Simulation summary

Ca2IrPt3Ge4 (P-4m2) by r2SCAN meta-GGA → nearest neighbours (Pt–Ge) 2.46 Å, nearest neighbours (Ir–Ge) 2.51 Å, nearest neighbours (Ca–Pt) 3.19 Å
Co2RuInN (#123) by r2SCAN + SOC → orbital moments (spins along c, N) 0.001 μB, orbital moments (spins along a, Co) 0.035 μB, orbital moments (spins along a, Ru) -0.008 μB, orbital moments (spins along a, N) 0.002 μB
BaCeW2N6 (#38) by r2SCAN meta-GGA → electrons per atom (filled shells, W 5d) 3.5, band centre from the valence band top (filled shells, W 5d) -4.38 eV, electrons per atom (filled shells, N 2p) 4.1, band centre from the valence band top (filled shells, N 2p) -2.97 eV
rock-salt LaN (Fm-3m) by r2SCAN+rVV10 → density 6.86 g/cm³, cohesive energy 6.10 eV/atom; vs experimental value: density 6.73 g/cm³ (cubic, 298 K), cohesive energy 6.26 eV per atom
Ir (iridium) by PBEsol + SOC → electron phonon coupling lambda 0.40, superconducting temperature 0.37 K, superconducting temperature anisotropic 0.41 K, superconducting temperature by McMillan's formula 0.40 K, superconducting temperature by Allen and Dynes formula 0.41 K, superconducting gap 0.056 meV; vs experimental value: electron–phonon coupling constant 0.34 (by McMillan's formula, inverted McMillan formula from Tc and the Debye temperature), superconducting temperature 0.11 K (fcc)
CaAl11 (#141) by r2SCAN meta-GGA → colour CIELAB (L*) 94, colour CIELAB (a*) 1, colour CIELAB (b*) 0.00, colour CIELAB (C*) 1
W(110)/SrO(001) interface by r2SCAN+rVV10 (remark: this method failed a lab check: a work of adhesion's change between two substrates) → work of separation 1.25 J/m², work of adhesion (at most twice the metal's surface energy) 1.25 J/m², contact angle 133 degrees
Na3SbO4 (trisodium antimonate) (#13) by r2SCAN meta-GGA → shear modulus 51.5 GPa, Young's modulus 127 GPa, Poisson ratio 0.23, density 4.36 g/cm³, hydrostatic bulk modulus 77.1 GPa, universal anisotropy index 0.59